When WZrGe (No. 129) is calculated with vdW-DF2, the density of states within about 0.2 eV of the Fermi energy is 0.668 states/eV per atom.
We ran vdW-DF-cx on Ta5Mo2 (R-3m) and found that its density of states within about 0.2 eV of the Fermi energy is 0.960 states/eV per atom.
When CuAg9 (No. 83) (+3% equibiaxial strain in (100)) is calculated with PBEsol, the density of states within about 0.2 eV of the Fermi energy is 0.267 states/eV per atom, the strain energy is 7.115 meV atom⁻¹ and the avg. in-plane stress (+ = tension) is 2.256 GPa.
When UGeSe (No. 139) (+1.5% uniaxial strain parallel to [001]) is calculated with PBEsol, the density of states within about 0.2 eV of the Fermi energy is 1.734 states/eV per atom, the spin polarization around the Fermi energy is 75.57 %, the maximum atom-resolved spin moment is 1.688 μB, the strain energy is 1.400 meV atom⁻¹ and the applied uniaxial stress (σ > 0 for tension) is 1.556 GPa. Experiment gives unstrained UGeSe (UGeTe type, I4/mmm) an ordered moment of 0.3 μB (for U).
When InCdBa2 (No. 225) (at the lattice parameters of Ba2ZnIn) is calculated with HSE06, the density of states within about 0.2 eV of the Fermi energy is 0.729 states/eV per atom and the Fermi-surface average of vF is 4.993 10⁵ m/s.
We ran BEEF-vdW on WHf6Si (No. 200) and found that its density of states within about 0.2 eV of the Fermi energy is 1.582 states/eV per atom.
We ran HSE06 on Co2C (dicobalt carbide) (No. 58) and found that its density of states within about 0.2 eV of the Fermi energy is 0.475 states/eV per atom.
When Cu7Rh (No. 225) (-2% equibiaxial strain in (001)) is calculated with r2SCAN, the density of states within about 0.2 eV of the Fermi energy is 0.416 states/eV per atom, the strain energy is 4.775 meV atom⁻¹ and the avg. in-plane stress (+ = tension) is -3.514 GPa.
We ran mBEEF on Fe3Ge (Pm-3m) (+0.8% biaxial strain in the (001) plane) and found that its density of states within about 0.2 eV of the Fermi energy is 0.477 states/eV per atom, its Fermi-surface average of vF is 4.608 10⁵ m/s, its spin polarization around the Fermi energy is 7.92 %, its maximum atom-resolved spin moment is 2.600 μB, its strain energy is 0.351 meV atom⁻¹ and its avg. in-plane stress (+ = tension) is 0.805 GPa. In the lab, unstrained Fe3Ge (Pm-3m) shows an ordered moment of 2.2 μB (for Fe, by magnetisation measurements).
When AlIrY (No. 189) is calculated with TM, the density of states within about 0.2 eV of the Fermi energy is 0.755 states/eV per atom.
We ran r2SCAN+SOC on Pd3V (No. 221) (+2.25% uniaxial strain parallel to [111]) (remark: not the ground state) and found that its density of states within about 0.2 eV of the Fermi energy is 1.059 states/eV per atom, its maximum atom-resolved spin moment is 1.624 μB and its largest orbital moment magnitude on any atom is 0.024 μB.
When Bi2Hf (No. 129) is calculated with revTPSS, the density of states within about 0.2 eV of the Fermi energy is 0.403 states/eV per atom.
When Zr2N2Te (No. 164) is calculated with PBEsol, the density of states within about 0.2 eV of the Fermi energy is 0.138 states/eV per atom.
We ran mBEEF on Al3CaGe (No. 8) and found that its density of states within about 0.2 eV of the Fermi energy is 0.451 states/eV per atom.
When Nb2GaC MAX phase (P63/mmc) (+2.4% biaxial strain in the (10-10) plane, other dimensions held) is calculated with r2SCAN, the density of states within about 0.2 eV of the Fermi energy is 0.444 states/eV per atom, the strain energy is 21.69 meV atom⁻¹ and the avg. in-plane stress (+ = tension) is 9.428 GPa.
When Al3PdHf2 (No. 166) (at the lattice parameters of Hf2NiAl3) is calculated with LDA (VWN), the density of states within about 0.2 eV of the Fermi energy is 0.898 states/eV per atom.
When Sn2CuAu2Ni (No. 71) is calculated with TM, the density of states within about 0.2 eV of the Fermi energy is 0.418 states/eV per atom.
When NiCoFe5 (No. 160) (+1.5% equibiaxial strain in (10-10)) is calculated with PBEsol (remark: doubtful: the cells may be in different spin or electronic states, so their differences needn't come from the stated change), the density of states within about 0.2 eV of the Fermi energy is 1.448 states/eV per atom, the spin polarization around the Fermi energy is -1.51 %, the maximum atom-resolved spin moment is 1.696 μB, the strain energy is 10.72 meV atom⁻¹ and the avg. in-plane stress (+ = tension) is 5.884 GPa.
We ran BEEF-vdW on FeV3Hf2 (No. 166) and found that its density of states within about 0.2 eV of the Fermi energy is 0.977 states/eV per atom.
We ran PBEsol on ZrMo2N (No. 65) and found that its density of states within about 0.2 eV of the Fermi energy is 0.840 states/eV per atom and its Fermi-surface average of vF is 3.319 10⁵ m/s.
When Zn2AuLaSi (No. 44) (+2.4% uniaxial strain parallel to [100]) is calculated with HSE06, the density of states within about 0.2 eV of the Fermi energy is 0.281 states/eV per atom.
We ran PBEsol on NiCa2N2 (No. 12) (-1% uniaxial strain parallel to [010]) and found that its density of states within about 0.2 eV of the Fermi energy is 0.409 states/eV per atom, its strain energy is 0.834 meV atom⁻¹ and its applied uniaxial stress (σ > 0 for tension) is -1.777 GPa.
When Al2Cu3Ag2(001) (No. 12) (film thickness 20.8 Å) is calculated with r2SCAN, the density of states within about 0.2 eV of the Fermi energy is 0.263 states/eV per atom.
We ran LDA (VWN) on MoHf2S6 (R-3) and found that its density of states within about 0.2 eV of the Fermi energy is 0.557 states/eV per atom, its spin polarization around the Fermi energy is 41.95 % and its maximum atom-resolved spin moment is 1.027 μB.